First-principles data

* Cu2HgSiS4 [I-42m]: HSE computed smallest valence-to-conduction band separation at the same k-point 1.65 eV, volumetric mass density 5.15 g/cc, energy relative to competing phases -29 meV/atom [lab value: Cu2HgSiS4 (wurtz-stannite, Pmn21): density = 5.218 g/cm³ (300 K, X-ray)]
* U$_{2}$ClF$_{6}$ [C2/m, monoclinic]: HSE computed smallest valence-to-conduction band separation at the same k-point 0.26 eV
* Cs$_{2}$Th$_{2}$Se$_{5}$ [Cmce, orthorhombic]: HSE computed smallest valence-to-conduction band separation at the same k-point 1.49 eV, computed E$_{g}$^SOC 1.23 eV
* La2SiO4(CN2) [P21/c]: HSE computed smallest valence-to-conduction band separation at the same k-point 5.63 eV, computed E$_{g}$^SOC 5.49 eV
* monoclinic ZrO2 [P21/c]: HSE computed smallest valence-to-conduction band separation at the same k-point 5.26 eV, computed E$_{g}$^SOC 5.21 eV [lab value: smallest direct gap = 5.3 eV (monoclinic, electron energy loss spectroscopy), band gap = 5.5 eV]
* Ca$_{2}$LaRhO$_{6}$ [P2$_{1}$/c, monoclinic]: HSE computed smallest valence-to-conduction band separation at the same k-point 1.52 eV
* C$_{16}$H$_{18}$Cl$_{2}$N$_{2}$OZn [P$\bar{1}$, triclinic]: HSE computed smallest valence-to-conduction band separation at the same k-point 2.68 eV, computed E$_{g}$^SOC 2.62 eV
* P2TeS6 [R3]: r²SCAN+rVV10 computed smallest valence-to-conduction band separation at the same k-point 1.97 eV, computed E$_{g}$^SOC 1.43 eV
* ammonium bromide phase IV: HSE computed smallest valence-to-conduction band separation at the same k-point 5.58 eV, computed E$_{g}$^SOC 5.41 eV
* CuAlSeS [I212121]: HSE computed smallest valence-to-conduction band separation at the same k-point 2.64 eV, volumetric mass density 4.13 g/cc, energy relative to competing phases 9 meV/atom
* spinel CdCr2O4 [Fd-3m]: HSE computed smallest valence-to-conduction band separation at the same k-point 4.18 eV
* CdInPuBr6 [P-31c]: r²SCAN+U computed smallest valence-to-conduction band separation at the same k-point 1.71 eV, computed E$_{g}$^SOC 1.74 eV
* MnTiO4 [P2/c]: HSE computed smallest valence-to-conduction band separation at the same k-point 3.09 eV
* C$_{15}$H$_{12}$ClN$_{5}$O [P2$_{1}$, monoclinic]: HSE computed smallest valence-to-conduction band separation at the same k-point 3.89 eV, computed E$_{g}$^SOC 3.81 eV
* Cs3SrPu2O9 [Cm]: HSE computed smallest valence-to-conduction band separation at the same k-point 2.40 eV
* Ni2PaRuO8 [Cmmm]: HSE computed smallest valence-to-conduction band separation at the same k-point 0.34 eV